First-principles data

Task: estimate the PBEsol+DMFT result for MnP-type NiSi (Pnma) (+3% biaxial strain in the (001) plane).
Answer: electronic specific heat coefficient 1.246 mJ/(mol K²)
Experiment gives unstrained NiSi (Pnma) a Sommerfeld coefficient of 1.73 mJ/(mol K²).

Task: estimate the r²SCAN result for Sn$_6$CuTi$_{10}$ (#162).
Answer: energy above hull (E$_{hull}$) 17 meV per atom, atomization energy per atom 4.51 eV per atom, density of states at the Fermi energy 0.69 per eV per atom, γ$_{band}$ 27.5 mJ/(mol K²), crystallographic density D$_x$ 6.60 g/cm3 and SOC-corrected formation energy -0.371 eV per atom

Q: What does r²SCAN give for Nb$_3$Zr (#63)?
A: The energy above hull (E$_{hull}$) is 80 meV per atom, the atomization energy per atom is 6.17 eV per atom, the density of states at the Fermi energy is 1.29 per eV per atom, the γ$_{band}$ is 12.20 mJ/(mol K²) and the crystallographic density D$_x$ is 8.00 g/cm3.
As measured, Nb0.75Zr0.25 (alloy, Im-3m) has a Sommerfeld coefficient of 9.55 mJ/(mol K²) (average of two published values).

Q: What does r²SCAN give for Ir$_2$La$_4$Ge (#122)?
A: The energy above hull (E$_{hull}$) is 66 meV per atom, the atomization energy per atom is 5.60 eV per atom, the density of states at the Fermi energy is 0.80 per eV per atom, the γ$_{band}$ is 13.16 mJ/(mol K²), the crystallographic density D$_x$ is 8.82 g/cm3 and the SOC-corrected formation energy is -0.745 eV per atom.

Q: What does r²SCAN+rVV10 give for La$_3$As$_2$Te (#164)?
A: The energy above hull (E$_{hull}$) is 0.0 meV per atom, the atomization energy per atom is 5.45 eV per atom, the density of states at the Fermi energy is 0.28 per eV per atom, the γ$_{band}$ is 3.96 mJ/(mol K²), the crystallographic density D$_x$ is 6.24 g/cm3 and the SOC-corrected formation energy is -1.896 eV per atom.

Q: What does r²SCAN give for LaZnIn (P63mc)?
A: The energy above hull (E$_{hull}$) is 0.0 meV per atom, the atomization energy per atom is 3.20 eV per atom, the density of states at the Fermi energy is 0.10 per eV per atom, the γ$_{band}$ is 0.69 mJ/(mol K²) and the crystallographic density D$_x$ is 6.85 g/cm3.

Q: What does r²SCAN give for BiSn$_5$ (#191)?
A: The energy above hull (E$_{hull}$) is 148 meV per atom, the atomization energy per atom is 2.95 eV per atom, the density of states at the Fermi energy is 0.43 per eV per atom, the γ$_{band}$ is 6.18 mJ/(mol K²), the crystallographic density D$_x$ is 7.72 g/cm3 and the SOC-corrected formation energy is 0.161 eV per atom.

Task: estimate the r²SCAN result for TiV3Ru4 (Pmmm).
Answer: energy above hull (E$_{hull}$) 26 meV per atom, atomization energy per atom 5.92 eV per atom, density of states at the Fermi energy 0.93 per eV per atom, γ$_{band}$ 17.60 mJ/(mol K²) and crystallographic density D$_x$ 9.18 g/cm3